Simulation summary

Crystal	Symmetry	Case	Method	Remark	Highest phonon wavenumber at q = 0 (without LO–TO splitting) [cm^-1]	experimental value
SiC	Imm2	+1.6% biaxial strain in the (100) plane	PBEsol	without LO-TO splitting	880	unstrained SiC (3-layer polytype, F-43m): highest zone-centre phonon = 795 cm⁻¹ (Raman)
orthorhombic BaLa2Cr2TiO9	Cmmm	-	r²SCAN+U	without LO-TO splitting	756	-
LaTaN2S	P4mm	-	r²SCAN	without LO-TO splitting	594	-
SrCO3	R3m	+1.5% uniaxial strain along [0001]	PBEsol	without LO-TO splitting	1429	unstrained SrCO3 (Pnma): highest zone-centre phonon = 1546 cm⁻¹ (298 K, Raman spectroscopy)
NaLiIn2Te4	I-4	+3% shear strain between [001] and [100]	PBEsol	without LO-TO splitting	276	-
trigonal ordered Hf0.2Zr0.8Se2	P-3m1	-	r²SCAN+rVV10	without LO-TO splitting	266	-
orthorhombic TlSrVO4	P212121	-	r²SCAN	without LO-TO splitting	866	-
rhombohedral CrFe3	R-3m	-	MEAM (force field)	without LO-TO splitting	270	-
tetragonal CaMgZn2Al	I-4m2	+1.5% biaxial strain in the (001) plane	PET-OMat-S (machine-learned potential)	without LO-TO splitting	256	-
AlB2-type tungsten diboride	-	-	BLYP	without LO-TO splitting	794	-
rhombohedral Zr2InN	R-3m	-	r²SCAN	without LO-TO splitting	505	-
cubic ZrFe4Au	F-43m	-1.5% biaxial strain in the (001) plane	MACE-MPA-0 (machine-learned potential)	without LO-TO splitting	228	-
orthorhombic In4PBiSb2	Amm2	-	PET-MAD-S 1.6 (machine-learned potential)	without LO-TO splitting	273	-
fluorite-type PtSn2	-	-	r²SCAN	without LO-TO splitting	145	-
NaSn(HPO4)F	Pnma	-	r²SCAN+rVV10	without LO-TO splitting	3444	-
beta-V2O5	P21/m	+1.2% uniaxial strain along [100]	r²SCAN+D3(BJ)	without LO-TO splitting	1102	unstrained V2O5 (P21/m): highest zone-centre phonon = 1017 cm⁻¹ (powder, Raman spectroscopy)
tetragonal MnGaGe	P4/nmm	+2.25% shear strain between [110] and [001]	PET-OMat-S (machine-learned potential)	without LO-TO splitting	261	-
TiSe	P63/mmc	on the lattice of TiPo	LDA	without LO-TO splitting	127	-
cubic MgLi3	Pm-3m	on the lattice of MgGa3	PBEsol	without LO-TO splitting	397	-
Ga2B2AsBi3	C2	-	SevenNet-0 (machine-learned potential)	doubtful: it relaxed to a cell whose proportions differ from the given one's by over 8%; without LO-TO splitting	589	-
orthorhombic ScAl2Si	Cmcm	-	PBEsol	without LO-TO splitting	364	-
tetragonal TiNi6Pb	P4/mmm	-	PBEsol	without LO-TO splitting	287	-
rhombohedral Bi3InSe6	R3m	-	r²SCAN+rVV10	without LO-TO splitting	191	-
cubic cuprous oxide	Pn-3m	+1.5% biaxial strain in the (111) plane	r²SCAN	without LO-TO splitting	652	unstrained Cu2O (cuprite, Pn-3m): highest zone-centre phonon = 605 cm⁻¹ (single crystal, infrared reflectance with Kramers-Kronig transformation)